| crystal | symmetry | case | functional | remark | result | expt. |
|---|---|---|---|---|---|---|
| La6 O2 Ti3 | I4/mmm, tetragonal | - | r²SCAN+rVV10 | - | average DOS within approximately ±0.4 eV of the Fermi level 1.062 states/eV per atom | - |
| In1 N4 Sr8 | R-3m, rhombohedral | - | DFT (LDA) | - | average DOS within approximately ±0.4 eV of the Fermi level 0.420 states/eV per atom | - |
| Ge1 Pt1 Sn1 | F-43m, cubic | point defect Al_Ge, 1-in-8 replacement | r²SCAN+SOC | doubtful | average DOS within approximately ±0.4 eV of the Fermi level 0.326 states/eV per atom | - |
| Ga1 Mg3 Zn8 | Cm, monoclinic | neutral point defect B_i, 36-atom simulation cell | DFT (LDA) | - | average DOS within approximately ±0.4 eV of the Fermi level 0.269 states/eV per atom | - |
| MoIr2 | Pnma | - | DFT (PBEsol) | - | average DOS within approximately ±0.4 eV of the Fermi level 0.544 states/eV per atom | - |
| Cu1 Ni4 Ta1 | F-43m, cubic | - | r²SCAN+SOC | - | average DOS within approximately ±0.4 eV of the Fermi level 0.681 states/eV per atom | - |
| Co1 Si1 Ta1 | Pnma, orthorhombic | neutral point defect V_Co, 24-atom simulation cell | vdW-DF | - | average DOS within approximately ±0.4 eV of the Fermi level 0.534 states/eV per atom | - |
| Ga6 Hf1 Mo1 | P4/mmm, tetragonal | neutral point defect Ga_Mo, 32-atom simulation cell | rev-vdW-DF2 | - | average DOS within approximately ±0.4 eV of the Fermi level 0.364 states/eV per atom | - |
| Ti3Se4 | P63/m | Cl substituting for Se (4-fold site), 1 in 16 | DFT (r2SCAN) | - | average DOS within approximately ±0.4 eV of the Fermi level 0.614 states/eV per atom | - |
| Hf1 Nb4 Ta3 | I41/amd, tetragonal | - | DFT (PBEsol) | - | average DOS within approximately ±0.4 eV of the Fermi level 1.433 states/eV per atom; ΔE vs. P4/mmm order -2.800 meV/atom | - |
| Pd3Al | R-3m | - | DFT (PBEsol) | - | average DOS within approximately ±0.4 eV of the Fermi level 0.733 states/eV per atom; largest normal-mode wavenumber at the simulation cell's Brillouin-zone center 251.5 cm^-1 | - |
| Co1 Cr1 Ge1 | Cmcm, orthorhombic | - | DFT (r2SCAN) | - | average DOS within approximately ±0.4 eV of the Fermi level 0.566 states/eV per atom; spin polarisation in the vicinity of the Fermi level 25.06 %; maximum local spin moment 2.948 μ_B | - |
| Pu1 Tl3 | Pm-3m, cubic | - | hybrid DFT (HSE06) | - | average DOS within approximately ±0.4 eV of the Fermi level 1.014 states/eV per atom | - |
| FeO | P63/mmc | spins up-up-down | DFT (LDA) | - | average DOS within approximately ±0.4 eV of the Fermi level 1.106 states/eV per atom; spin polarisation in the vicinity of the Fermi level -20.91 %; maximum local spin moment 3.232 μ_B; ΔE vs. the FM-start solution 66.04 meV per Fe atom | FeO (Fm-3m): ordered moment = 4.03 μB (for Fe, for the composition Fe₀.₉₉O, at 8 K, by neutron diffraction, on a powder) |
| Mo3 Ta4 | R-3m, rhombohedral | neutral point defect Mo_Ta (site 2 of 2), 28-atom simulation cell | rMS-RPBEl | - | average DOS within approximately ±0.4 eV of the Fermi level 0.727 states/eV per atom | - |
| B2 Co9 Ge4 | I-42m, tetragonal | - | DFT (r2SCAN) | - | average DOS within approximately ±0.4 eV of the Fermi level 0.594 states/eV per atom; spin polarisation in the vicinity of the Fermi level -30.12 %; maximum local spin moment 0.924 μ_B | - |
| Ag1 Pt2 Sn4 | R-3m, rhombohedral | point defect Ga_Sn (4-fold site), 1-in-16 replacement | r²SCAN+SOC | - | average DOS within approximately ±0.4 eV of the Fermi level 0.338 states/eV per atom | - |
| Zr6FeSi2 | P31m | - | DFT (LDA) | - | average DOS within approximately ±0.4 eV of the Fermi level 1.056 states/eV per atom | - |
| C1 Fe2 Mn1 Sc1 | P4/mmm, tetragonal | neutral point defect V_C, 40-atom simulation cell | hybrid DFT (HSE06) | - | average DOS within approximately ±0.4 eV of the Fermi level 0.362 states/eV per atom; spin polarisation in the vicinity of the Fermi level -16.16 %; total spin magnetic moment of the cell 34.53 μ_B; maximum local spin moment 3.510 μ_B | - |
| Au2 Pd6 V1 | C2/m, monoclinic | - | DFT (LDA) | - | average DOS within approximately ±0.4 eV of the Fermi level 0.969 states/eV per atom; spin polarisation in the vicinity of the Fermi level 22.13 %; maximum local spin moment 0.811 μ_B | - |
| Sn3 Ti5 | P63/mcm, hexagonal | point defect As_Sn, 16.7% As doping | r²SCAN+SOC | - | average DOS within approximately ±0.4 eV of the Fermi level 0.815 states/eV per atom | - |
| In5 Rh1 | I4/mcm, tetragonal | point defect Mg_In (10-fold site), 1-in-20 replacement | hybrid DFT (HSE06) | - | average DOS within approximately ±0.4 eV of the Fermi level 0.376 states/eV per atom | - |
| Co1 Mo4 Ni1 Rh2 | Pmm2, orthorhombic | 1:1 superlattice | DFT (PBEsol) | doubtful: the average over energy may be far from the value at the Fermi level itself, and can even change the other way | average DOS within approximately ±0.4 eV of the Fermi level 0.783 states/eV per atom | - |
| C6 Nb3 Si2 W1 | P3m1, trigonal | point defect Sn_Si (site 1 of 2), 1-in-6 replacement | DFT (PBEsol) | - | average DOS within approximately ±0.4 eV of the Fermi level 0.429 states/eV per atom | - |
| Pd6ZnIn5 | C2/m | Ag substituting for Pd (next to 7 In, 6 Pd and 1 Zn), 1 in 12 | DFT (r2SCAN) | - | average DOS within approximately ±0.4 eV of the Fermi level 0.301 states/eV per atom | - |
| ordered HfTiAs0.5Sb0.5 | I4mm, tetragonal | - | revTPSS | - | average DOS within approximately ±0.4 eV of the Fermi level 0.621 states/eV per atom | - |
| Ca5Ir3O12 | P-62m | Fe substituting for Ir, 1 in 6 | hybrid DFT (HSE06) | doubtful: the cells may be in different spin or electronic states, so their differences needn't come from the stated change | average DOS within approximately ±0.4 eV of the Fermi level 0.077 states/eV per atom | - |
| Al2 Au1 Pd1 | Fm-3m, cubic | - | DFT (PBEsol) | - | average DOS within approximately ±0.4 eV of the Fermi level 0.216 states/eV per atom; total-energy difference E − E_P-3m1 -109.7 meV/atom | - |
| La2Pt4AlGe3 | P-4m2 | neutral Pt vacancy (site 2 of 3), 30-atom cell | r²SCAN+SOC | doubtful: the cell may not be fully relaxed | average DOS within approximately ±0.4 eV of the Fermi level 0.516 states/eV per atom | - |
| Al2 B5 N8 Y1 | P3m1, trigonal | - | r²SCAN+D3(BJ) | - | average DOS within approximately ±0.4 eV of the Fermi level 0.080 states/eV per atom | - |
| Cu2 Ge12 La1 Sr1 | I4/mmm, tetragonal | +1% (100) biaxial strain, out-of-plane dimension fixed | GAM | - | average DOS within approximately ±0.4 eV of the Fermi level 0.443 states/eV per atom | - |
| Al2 Co8 Ti1 W1 | P3m1, trigonal | - | HISS | - | average DOS within approximately ±0.4 eV of the Fermi level 0.348 states/eV per atom; spin polarisation in the vicinity of the Fermi level -6.88 %; maximum local spin moment 1.949 μ_B | - |